{"formula": "ZrSiO4 (I41/amd, powder, 298 K): Enthalpy of formation at 298 K from the binary oxides (monoclinic dioxide plus quartz), per formula unit, with all Zr replaced by Hf; negative is exothermic, and ZrSiO4 gives -24.0 kJ/mol in the same study, so full substitution makes it about 1 kJ/mol more exothermic", "source": "measured", "value [kJ/mol]": -25}
{"formula": "ZrO2 (Fm-3m, powder): Enthalpy of the monoclinic (P21/c) to cubic fluorite transition of ZrO2, H(cubic) minus H(monoclinic) per mole of ZrO2, +/-2.2; positive means the monoclinic phase lies lower. Derived for pure ZrO2 from heats of solution of stabilized cubic zirconias", "source": "measured", "value [kJ/mol]": 13.5}
{"formula": "AlNi3 (Pm-3m, polycrystal, 1505 K): Partial molar enthalpy of mixing of Ni in Al-rich γ'-(Ni,Pt)3Al with 9.8 at.% Pt replacing Ni (26.4 at.% Al) at 1505 K, per mole of Ni, relative to pure solid Ni; negative is exothermic", "source": "measured", "value [kJ/mol]": -10.5}
{"formula": "Fe (Fm-3m): Absorption energy (heat of solution) of interstitial H in fcc (gamma) iron, per mole of H atoms, relative to H2 gas (positive = endothermic)", "source": "measured", "value [kJ/mol]": 26.2}
{"formula": "AlNi3 (Pm-3m, polycrystal, 1522 K): Partial molar enthalpy of mixing of Ni in slightly Al-poor Ni3Al with 18.1 at.% Pt replacing Ni (Ni-24.0Al-18.1Pt), at 1522 K, per mole of Ni relative to pure solid Ni; positive is endothermic", "source": "measured", "value [kJ/mol]": 6.1}
{"formula": "CdCO3 (R-3c, powder): Enthalpy of mixing of Cd0.5Mg0.5CO3 with Cd and Mg ordered in alternate layers (dolomite-type order, R-3, not the random alloy) from 0.5 CdCO3 + 0.5 MgCO3, per mole of cations; negative means exothermic", "source": "measured", "value [kJ/mol]": -2.82}
{"formula": "SiO2 (C2/c): Enthalpy of solution of rutile TiO2 in coesite, per mole of TiO2, with Ti on tetrahedral Si sites in the dilute limit (6-182 ppm Ti by weight); positive means endothermic. It is the zero-pressure enthalpy term (uncertainty 4.686) of a fit to Ti solubilities measured at 700-1050 degC and 32-40 kbar", "source": "measured", "value [kJ/mol]": 55.068}
{"formula": "Cu2O (Pn-3m): Enthalpy to form one mole of neutral copper vacancies in Cu2O by taking up oxygen from O2 gas, at 900-1000 C and 0.005-0.1 atm O2 (approximate; positive means endothermic)", "source": "measured", "value [kJ/mol]": 60}
{"formula": "HfO2 (P21/c, powder): Enthalpy of the monoclinic (P21/c) to cubic fluorite transition of HfO2, H(fluorite) minus H(monoclinic), per mole of HfO2, from measured formation enthalpies of cubic yttria-stabilized hafnia extrapolated to zero yttria; positive means fluorite lies higher (uncertainty 1.7 kJ/mol)", "source": "measured", "value [kJ/mol]": 32.5}
{"formula": "TiO2 (Pbca): Enthalpy of brookite (Pbca) above rutile, H(brookite) minus H(rutile) per mole of TiO2, by differential thermal analysis, uncertainty 0.31; positive means heat is released when brookite changes to rutile", "source": "measured", "value [kJ/mol]": 0.42}
{"formula": "BaSnO3 (Pm-3m, powder): Standard hydration enthalpy of BaSnO3 with 1 Sn in 8 replaced by In (BaSn0.875In0.125O3-d), per mole of H2O gas taken into the dopant's charge-compensating oxygen vacancies to form two OH defects; negative means exothermic", "source": "measured", "value [kJ/mol]": -69.46}
{"formula": "ZnS (F-43m): Enthalpy change from zinc blende (sphalerite) to wurtzite (P63mc) ZnS, H(wurtzite) minus H(zinc blende), per mole of ZnS, ±2.12; positive means wurtzite lies higher", "source": "measured", "value [kJ/mol]": 0.3}
{"formula": "Al2O3 (R-3c, powder): Enthalpy of segregation of dilute Y from the bulk of alpha-Al2O3 to cation sites at its free surface, per mole of Y, estimated between 1700 and 1900 °C at 160 wt ppm Y (negative means that Y has a lower enthalpy at the surface than in the bulk)", "source": "measured", "value [kJ/mol]": -44}
{"formula": "Gd2O3 (Ia-3): Enthalpy absorbed per mole of Gd2O3 in the monoclinic B (C2/m) to hexagonal A (P-3m1) transition near 2436 K, H(A) minus H(B); only the second of the two steps from cubic Ia-3 to P-3m1, not the whole difference", "source": "measured", "value [kJ/mol]": 6.28}
{"formula": "SiO2 (P3221, powder): Enthalpy of cristobalite (P41212) minus that of quartz (P3221), per mole of SiO2, uncertainty 1.0 kJ/mol; positive means cristobalite is less stable", "source": "measured", "value [kJ/mol]": 2.7}
{"formula": "Si3N4 (Fd-3m, powder): Enthalpy of transformation from hexagonal beta-Si3N4 to cubic spinel Si3N4 (Fd-3m), H(spinel) minus H(beta), per mole of Si3N4; positive means the spinel lies higher; uncertainty 9.6 kJ/mol", "source": "measured", "value [kJ/mol]": 80.2}
{"formula": "SiO2 (C2/c, powder, 298 K): Enthalpy of alpha-cristobalite (P41212) above alpha-quartz at 298 K, per mole of SiO2. The same table puts coesite (C2/c) 2.93 kJ/mol above alpha-quartz, so changing coesite to cristobalite leaves the enthalpy almost unchanged (about -0.1 kJ/mol)", "source": "measured", "value [kJ/mol]": 2.84}
{"formula": "SiO2 (P3221, powder, 298 K): Enthalpy of transition from alpha-quartz (P3221) to alpha-cristobalite (P41212) at 298 K, per mole of SiO2; positive means cristobalite lies above quartz", "source": "measured", "value [kJ/mol]": 2.84}
{"formula": "LiNbO3 (R3c, powder): Enthalpy of ilmenite-type LiNbO3 (Li and Nb in separate alternating layers of the octahedral sites) minus that of the ordinary lithium niobate arrangement, per mole of LiNbO3; positive means the ilmenite ordering is less stable (uncertainty 4.1 kJ/mol)", "source": "measured", "value [kJ/mol]": 9.8}
{"formula": "CaTiO3 (Pnma, 1520 K): Enthalpy absorbed on heating through the overlapping orthorhombic to tetragonal (I4/mcm) and tetragonal to cubic (Pm-3m) transitions of CaTiO3, peaking at 1520 K, per mole of CaTiO3 (positive: the cubic phase lies higher; +/-0.5). It excludes a separate 1.0 kJ/mol anomaly at 1384 K ascribed to Pbnm to Cmcm", "source": "measured", "value [kJ/mol]": 5.5}
{"formula": "CdCO3 (R-3c, powder): Enthalpy of mixing of cation-disordered Cd0.5Mg0.5CO3 (half of the Cd replaced by Mg) from 0.5 CdCO3 + 0.5 MgCO3, per mole of cations; positive means endothermic", "source": "measured", "value [kJ/mol]": 4.06}
{"formula": "Al (Fm-3m): Activation energy for diffusion of dilute (tracer) Sb impurity atoms in fcc Al, per mole of Sb; a positive Arrhenius barrier for migration, not a heat of solution", "source": "measured", "value [kJ/mol]": 121.7}
{"formula": "Ag (Fm-3m): Apparent enthalpy of solution of Si in solid fcc Ag, per mole of Si and relative to solid Si, from the Arrhenius slope of the solubility limit between 300 °C and the eutectic; positive means dissolving Si absorbs heat", "source": "measured", "value [kJ/mol]": 74.7}
{"formula": "AmO2 (Fm-3m, 1333 K): Oxygen potential (RT ln pO2, the partial molar Gibbs energy per mole of O2; a free energy, not an enthalpy) of oxygen-deficient AmO2-x with x = 0.019 O vacancies per formula unit, at 1333 K; negative means that taking up O2 to fill vacancies lowers the free energy", "source": "measured", "value [kJ/mol]": -19.83}